Calculated properties

Formula, Symmetry, Case, Functional, Remark, Result, lab value
ScInN2, R-3m, -, DFT-r2SCAN, doubtful: it includes the strain energy of another functional's geometry, ΔEf -1.05 eV per atom, -
Pt4O4SeS3, P3m1, "2D form, thickness 1 layer", rVV10, -, cleavage energy 0.84 J/m², -
TaNbP2, P4/mmm, -, DFT-PBEsol, -, mean atomic volume 15.8 Å^3/atom, -
Ba2ZnH2, I4/mmm, -, r2SCAN+rVV10, -, ΔEf -0.38 eV per atom, -
zinc-blende GaP, F-43m, -1% biaxial strain in the (001) plane, PET-OMAD-S+D3(BJ) (machine-learned potential), -, strain energy 1.601 meV per atom; average of the two in-plane principal stresses (tension taken as positive) -1.297 GPa, -
YBi2O4F, P4/mmm, -, DFT-PBEsol, doubtful, hole effective mass mh* harmonically averaged over directions 0.876 mₑ, -
ErBiO3, R3c, -, DFT-r2SCAN, 4f moments left out, magnetization M 0.00 μB per atom, -
zirconium monosulfide, P6_3/mmc, -, DFT-r2SCAN, -, mean atomic volume 17.7 Å^3/atom, ZrS (P4/nmm): volume 19.88 Å³/atom (diffraction)
Be7Se2I10, C222, -, DFT-r2SCAN, -, magnetization M 0.00 μB per atom, -
Cs2SrO2, Ibam, -, DFT-r2SCAN, -, calculated density 4.75 g/cm3; decomposition energy (negative if stable) 95 meV per atom; cohesion energy 3.53 eV per atom, -
SiOSe, Cmc2_1, -, DFT-HSE06, -, calculated electronic band gap 4.12 eV, -
purple plague (AuAl2), Fm-3m, -, DFT-r2SCAN, -, ΔEf -0.48 eV per atom, formation enthalpy -30.2 kcal/mol (298 K)
NiZrF6, Fm-3m, -, DFT-PBE, -, shear elastic modulus 35 GPa; Young's modulus 91 GPa, -
MnFe3, P4/mmm, -, DFT-r2SCAN, -, calculated density 7.60 g/cm3; cohesion energy 4.23 eV per atom; density of states at the Fermi energy 0.642 per eV per atom, -
AgInF4, P2_1/c, -, DFT-r2SCAN, -, ΔEf -2.25 eV per atom, -
CoPdCu, P3m1, -, DFT-PBE, -, mean atomic volume 13.0 Å^3/atom, -